DFT results

crystal & space group & case & method & atomic volume [Å³/atom] & experiment \\
\hline
ScInAl2N4 & Cmmm & at 3 GPa & MACE-MPA-0 (machine-learned potential) & 10.4 & - \\
CaSnSe₂ & P4/mmm & - & OFR2 & 26.0 & - \\
SbSeS₅ & P1 & - & r²SCAN+rVV10 & 28.3 & - \\
IrNiZn₆ & Pmm2 & - & optPBE-vdW & 14.0 & - \\
YTiN₂ & R3̄m & - & AM05 & 11.5 & - \\
ZrNb₂Mn₃ & I4/mmm & - & DFT (PBEsol) & 14.3 & - \\
PtCu & Pmma & - & DFT (PBEsol) & 13.2 & - \\
Zr₂Rh₃Ga₉ & Cmcm & - & DFT (r2SCAN) & 15.7 & - \\
ScAl₂ & Cmmm & - & DFT (r2SCAN) & 18.0 & - \\
Ba₂MgAu & P4/mmm & - & DFT (r2SCAN) & 36.4 & - \\
FeNiMnAl & I4/mmm & statistically disordered mixed crystal & DFT (r2SCAN) & 12.3 & - \\
K₂NaZnH₅ & I4/mcm & - & DFT (r2SCAN) & 16.2 & - \\
γ-germanium nitride & - & - & DFT (PBEsol) & 10.0 & - \\
CaNi₂Al₂ & P4/nmm & - & DFT (r2SCAN) & 16.7 & - \\
HgZn4Te5 & I-4m2 & at 8 GPa & TM & 25.8 & - \\
Cd₂SnSe₃S & Cm & ordered Cm structure with 50% unlike-atom pairs & DFT (r2SCAN) & 28.2 & - \\
Ca₅Au₂Sb & I4/mcm & - & DFT (r2SCAN) & 28.9 & - \\
Ti₄SnSb & P3̄m1 & 2:2 superlattice & DFT (r2SCAN) & 18.2 & - \\
Na2GeBr2Cl2 & Cmmm & +3% uniaxial strain along [010] & DFT (r2SCAN) & 27.3 & - \\
Al₄AsSbBi₂ & P2/m & P = 2 GPa & N12 & 21.6 & - \\
GeSe (germanium selenide) & R3̄m & - & r²SCAN+rVV10 & 23.7 & GeSe (Pnma): volume 22.91 Å³/atom (diffraction) \\
Zr₃Rh₄In & Pmma & - & DFT (r2SCAN) & 17.4 & - \\
ordered In₀.₂₅Al₀.₇₅As & Amm2 & - & MACE-MPA-0 (machine-learned potential) & 24.7 & - \\
La₂Zn₄Ga₃Sn & P4̄m2 & - & DFT (r2SCAN) & 20.4 & - \\
La₂NbAsO₈ & I4̄m2 & - & MACE-MPA-0+D3(BJ) (machine-learned potential) & 15.9 & - \\
Y4ScS4 & I4/m & - & DFT (PBEsol) & 21.3 & - \\
Rb2Np2Se5 & Cmce & - & r²SCAN+rVV10 & 29.0 & - \\
Pb₃SnS₄ & R3̄m & (0001)-plane biaxial strain: -1.2% & DFT (r2SCAN) & 25.8 & - \\
AuSb3O6 & P2/m & - & DFT (r2SCAN) & 15.2 & - \\
PdCrSe₃ & P2/m & - & r²SCAN+rVV10 & 20.5 & - \\
Pr₂Pd₃Ge₅ & Ibam & - & DFT (r2SCAN) & 19.2 & - \\
NaLiCr2Se4 & Imma & - & DFT (r2SCAN) & 19.5 & - \\